DFT results

| Crystal | Symmetry | Theory | Result | lab value |
|---|---|---|---|---|
| half-Heusler ScPtBi | - | r2SCAN | shear modulus 48.0 GPa; Young modulus 126 GPa; Poisson's ratio (μ) 0.31; ρ_calc 10.9 g cm⁻³; bulk modulus (K) 110 GPa; universal anisotropy 0.05 | - |
| Mg4In4Ga | I4/mmm | r2SCAN | shear modulus 13.8 GPa; Young modulus 37.8 GPa; Poisson's ratio (μ) 0.37; ρ_calc 5.11 g cm⁻³; bulk modulus (K) 46.8 GPa; universal anisotropy 0.22 | - |
| TiCo4Ga3 | I4/mmm, tetragonal | r2SCAN | shear modulus 100 GPa; Young modulus 254 GPa | - |
| ordered W0.25Mo0.75Te0.5S1.5 | P-6m2, hexagonal | r2SCAN+rVV10 | shear modulus 35.7 GPa; Young modulus 87.9 GPa; Poisson's ratio (μ) 0.23; ρ_calc 6.45 g cm⁻³; bulk modulus (K) 40.2 GPa; universal anisotropy 4.4 | - |
| Ca3La3Pt4 | Amm2, orthorhombic | r2SCAN | shear modulus 20.0 GPa; Young modulus 54.5 GPa; Poisson's ratio (μ) 0.36; ρ_calc 8.35 g cm⁻³; bulk modulus (K) 64.6 GPa; universal anisotropy 0.13 | - |
| SiSe | Cmc21 | r2SCAN | shear modulus 16 GPa; Young modulus 38 GPa | - |
| RbHgSbSe3 | P2_1/c, monoclinic | r2SCAN+rVV10 | shear modulus 11.5 GPa; Young modulus 28.7 GPa; Poisson's ratio (μ) 0.25; ρ_calc 5.79 g cm⁻³; bulk modulus (K) 18.8 GPa; universal anisotropy 1.2 | - |
| Nb2Co4P3 | P-62m | r2SCAN | shear modulus 124 GPa; Young modulus 317 GPa; Poisson's ratio (μ) 0.28; ρ_calc 7.87 g cm⁻³; bulk modulus (K) 244 GPa; universal anisotropy 0.04 | - |
| Zr6FePt2 | Amm2, orthorhombic | r2SCAN | shear modulus 34.3 GPa; Young modulus 94.8 GPa; Poisson's ratio (μ) 0.38; ρ_calc 9.33 g cm⁻³; bulk modulus (K) 134 GPa; universal anisotropy 0.06 | - |
| Ta3Zn2N | P4_132, cubic | r2SCAN | shear modulus 133 GPa; Young modulus 334 GPa; Poisson's ratio (μ) 0.25; ρ_calc 13.6 g cm⁻³; bulk modulus (K) 224 GPa; universal anisotropy 0.02 | - |
| GeO2 (germanium(IV) oxide) | I4/m, tetragonal | r2SCAN | shear modulus 61.6 GPa; Young modulus 162 GPa; Poisson's ratio (μ) 0.32; ρ_calc 5.10 g cm⁻³; bulk modulus (K) 142 GPa; universal anisotropy 4.9 | GeO2 (P42/mnm): bulk modulus = 247 GPa (powder, diamond-anvil X-ray diffraction); GeO2 (amorphous): shear modulus = 18 GPa, Poisson's ratio = 0.192; GeO2 (amorphous, vitreous): Young's modulus = 43.3 GPa (298 K); GeO2 (phase not stated): density = 4.28 g/cm³ |
| ordered Mg0.5Hg0.25Zn0.25Te | I-42m, tetragonal | r2SCAN | shear modulus 16 GPa; Young modulus 42 GPa | - |
| SrMgPdGe2 | I-4m2, tetragonal | r2SCAN | shear modulus 44.6 GPa; Young modulus 111 GPa; Poisson's ratio (μ) 0.24; ρ_calc 5.81 g cm⁻³; bulk modulus (K) 71.8 GPa; universal anisotropy 0.10 | - |
| Zr5Te | C2/m, monoclinic | r2SCAN | shear modulus 28.9 GPa; Young modulus 78.9 GPa; Poisson's ratio (μ) 0.36; ρ_calc 7.06 g cm⁻³; bulk modulus (K) 95.9 GPa; universal anisotropy 5.5 | - |
| MgTaN2 | R-3m, rhombohedral | r2SCAN | shear modulus 165 GPa; Young modulus 402 GPa | - |
| RhGe7Te16 | C2, monoclinic | r2SCAN+rVV10 | shear modulus 13 GPa; Young modulus 33 GPa | - |
| TiSe (titanium(II) selenide) | P6_3/mmc, hexagonal | PBEsol | shear modulus 81 GPa; Young modulus 201 GPa | - |
| thiospinel CoRh2S4 | - | r2SCAN | shear modulus 52 GPa; Young modulus 133 GPa | - |
| CaIn2Sb2 | R-3m, rhombohedral | r2SCAN+rVV10 | shear modulus 24.2 GPa; Young modulus 61.2 GPa; Poisson's ratio (μ) 0.27; ρ_calc 5.37 g cm⁻³; bulk modulus (K) 43.7 GPa; universal anisotropy 0.63 | - |
| KAgTa2Si4O14 | P2_1, monoclinic | r2SCAN | shear modulus 56 GPa; Young modulus 140 GPa | - |
| Sr4CaAl9 | R-3m, rhombohedral | r2SCAN | shear modulus 33.5 GPa; Young modulus 81.1 GPa; Poisson's ratio (μ) 0.21; ρ_calc 3.02 g cm⁻³; bulk modulus (K) 46.4 GPa; universal anisotropy 0.45 | - |
| ThSe (thorium monoselenide) | Fm-3m, cubic | PBEsol | shear modulus 30 GPa; Young modulus 84 GPa | - |
| Cr3GaN | P-4m2, tetragonal | r2SCAN | shear modulus 67.7 GPa; Young modulus 173 GPa; Poisson's ratio (μ) 0.28; ρ_calc 6.35 g cm⁻³; bulk modulus (K) 128 GPa; universal anisotropy 0.37 | - |
| MgNi4O8 | R-3m, rhombohedral | r2SCAN+U+rVV10 | shear modulus 75 GPa; Young modulus 188 GPa | - |
| Ba4Nb2WO12 | R3m | r2SCAN | shear modulus 61.8 GPa; Young modulus 158 GPa; Poisson's ratio (μ) 0.28; ρ_calc 6.78 g cm⁻³; bulk modulus (K) 117 GPa; universal anisotropy 0.49 | - |
| ScHfSi2 | Amm2, orthorhombic | r2SCAN | shear modulus 87 GPa; Young modulus 213 GPa | - |
| Pb2(BO3)Br | P321 | r2SCAN | shear modulus 15.0 GPa; Young modulus 39.2 GPa; Poisson's ratio (μ) 0.30; ρ_calc 6.27 g cm⁻³; bulk modulus (K) 29.7 GPa; universal anisotropy 0.53 | - |
| CaZnSn | P6_3mc, hexagonal | r2SCAN | shear modulus 41.3 GPa; Young modulus 98.0 GPa; Poisson's ratio (μ) 0.19; ρ_calc 5.26 g cm⁻³; bulk modulus (K) 50.3 GPa; universal anisotropy 0.32 | - |
| Mg6ZnMnO8 | P4/mmm | r2SCAN+U | shear modulus 113 GPa; Young modulus 277 GPa; Poisson's ratio (μ) 0.22; ρ_calc 4.26 g cm⁻³; bulk modulus (K) 168 GPa; universal anisotropy 0.19 | - |
| Ta8B11 | Cmcm, orthorhombic | r2SCAN | shear modulus 226 GPa; Young modulus 545 GPa | - |
| Zr3TaSi2 | Fmm2, orthorhombic | r2SCAN | shear modulus 109.8 GPa; Young modulus 266 GPa | - |
| CaLaCoNbO6 | Pc | r2SCAN | shear modulus 65 GPa; Young modulus 171 GPa | - |